Q: What does r²SCAN+rVV10 with HSE06 band edges give for BaMg2Bi2(0001) (P-3m1)/tin dioxide (101) (P42/mnm), lattice match 3?
A: The barrier height for holes going from BaMg2Bi2 to SnO2 is 3.12 eV and the barrier height for electrons going from SnO2 to BaMg2Bi2 is 0.842 eV.

Q: What does r²SCAN give for Y2SiO4S (space group #57) (temperature: 600 K)?
A: The lattice thermal conductivity along the a axis within a single 100 nm grain is 1.6 W/m-K, the single-grain lattice thermal conductivity κl (b axis, 100 nm grain) is 2.6 W/m-K and the κL ∥ c (within one 100 nm grain) is 1.8 W/m-K.

Q: What does r²SCAN give for Ti4Nb3 (space group #139)?
A: The density of states at the Fermi level is 1.21 per eV per atom.

Task: estimate the r²SCAN result for TaMnSi (space group #189).
Answer: magnitude of ms(Mn) with SOC 2.55 Bohr magnetons

Task: estimate the r²SCAN result for MnPd12In3 (space group #123).
Answer: nearest-neighbour bond length d(Mn–Pd) 2.74 Å, first-neighbor distance r(Pd–Pd) 2.74 Å and nearest-neighbour bond length d(Pd–In) 2.81 Å

Q: What does r²SCAN give for lithium aluminum molybdate (LiAlMo2O8) (space group #2)?
A: The Fröhlich coupling constant α for electrons is 6.81 and the effective LO phonon energy ħω_LO is 75 meV.

Task: estimate the r²SCAN result for the Ti2TcFe (212) surface (space group #123).
Answer: γ_surf 2.68 J m⁻²

Task: estimate the r²SCAN+U result for ordered Ba0.375Sr0.625MoO3 (space group #16).
Answer: mh* (∥ c) 1.1 m_e and hole effective mass along b 1.1 m_e

Task: estimate the r²SCAN with HSE06 band edges result for a Cl-on-O substitution in tribarium diarsenate (Ba3(AsO4)2) (space group #166) (6c site (0, 0, 0.33), most favorable growth conditions for this defect) (remark: further charges may be stable).
Answer: energy of formation for net charge 0 with the electron chemical potential at the VBM 2.88 eV and energy of formation for net charge -1 with the electron chemical potential at the VBM 6.41 eV

Task: estimate the r²SCAN+rVV10 with HSE06 band edges result for Cl on F's site in C19H9F6O3P (space group R-3c) (in equilibrium with the phases into which the crystal would decompose).
Answer: energy of formation for net charge 0 with the electron chemical potential at the VBM 0.64 eV

Task: estimate the r²SCAN result for La8CuZn2 (space group #12).
Answer: ρλ along the worst axis 36.6 ×10⁻¹⁶ Ω m²

Q: What does r²SCAN give for LaZnAsO (space group #166) (temperature: 600 K)?
A: The ω at 50% κph accumulation is 48 1/cm and the ω at 90% κph accumulation is 106 1/cm.

Task: estimate the r²SCAN+rVV10 shifted to the HSE06 gap result for Sr4GeS5 (space group I4).
Answer: n(0) 2.29, ε_inf 5.25, 589 nm refractive index 2.42, optical birefringence (λ → ∞) 0.060, birefringence at a wavelength of 589 nm 0.074 and Abbe number Vd 13

Task: estimate the HSE06 result for LiBa2UTe5 (space group #36).
Answer: calculated smallest direct gap 0.44 eV

Q: What does r²SCAN give for Al3TiN4 (space group #221)?
A: The nearest-neighbour bond length d(Al–N) is 2.05 Å and the nearest-neighbour bond length d(Ti–N) is 2.05 Å.

Experiment gives ScAuSn (F-43m) a volume of 22.04 Å³/atom (diffraction).
Task: estimate the PBEsol result for MgAgAs-type ScAuSn.
Answer: cell volume per atom 22.1 A^3/atom

Task: estimate the r²SCAN result for La2Ag2Au (space group #38).
Answer: mean Bader basin volume V_Bader of La 24.1 Å³, mean Bader basin volume V_Bader of Ag 27.1 Å³ and mean Bader basin volume V_Bader of Au 27.5 Å³

Task: estimate the PET-OMat-S (machine-learned potential) result for a neutral S vacancy (site 1 of 3) in Sn3Ge4S3Te4 (space group Cm) (42-atom cell, from the pure elements).
Answer: ΔEf 1.82 eV

Task: estimate the r²SCAN result for PrNi2In (space group #51).
Answer: cell volume per atom 18.9 A^3/atom

Q: What does GFN1-xTB (tight binding) give for B3N2P (space group #119) (6 GPa)?
A: The lowest optical phonon frequency at Γ (imaginary shown as negative) is 328.5 1/cm.

Q: What does r²SCAN + spin-orbit coupling give for holes in TlPO4 (space group Cmcm)?
A: The thermoelectric power at room temperature and a carrier density of 1e+18 cm⁻³ is 589 uV/K, the thermoelectric power at room temperature and a carrier density of 1e+19 cm⁻³ is 393 uV/K, the thermoelectric power at room temperature and a carrier density of 1e+20 cm⁻³ is 216 uV/K and the thermoelectric power at room temperature and a carrier density of 1e+21 cm⁻³ is 94 uV/K.

Q: What does r²SCAN give for YSc2Ga9 (space group #123)?
A: The free-carrier plasma energy without interband screening is 6.41 eV, the position of the lowest plasmon resonance is 14.46 eV, the −Re(ε)/Im(ε) at a wavelength of 633 nm is 0.28, the solar absorptance at zero transmittance is 30 %, the daylight transmission at 10 nm thickness is 11 % and the width of the hyperbolic frequency range is 0.00 eV.

Q: What does r²SCAN shifted to the HSE06 gap give for Na2CaNpF8 (space group #119)?
A: The n(0) is 1.48, the ε_inf is 2.20, the 589 nm refractive index is 1.49, the optical birefringence (λ → ∞) is 0.006, the birefringence at a wavelength of 589 nm is 0.006 and the Abbe number Vd is 81.

Q: What does r²SCAN+rVV10 give for MgSn2Se4 (space group #12)?
A: The mean on-site force constant Φii of Mg is 57 N/m, the mean on-site force constant Φii of Sn is 76 N/m and the mean on-site force constant Φii of Se is 88 N/m.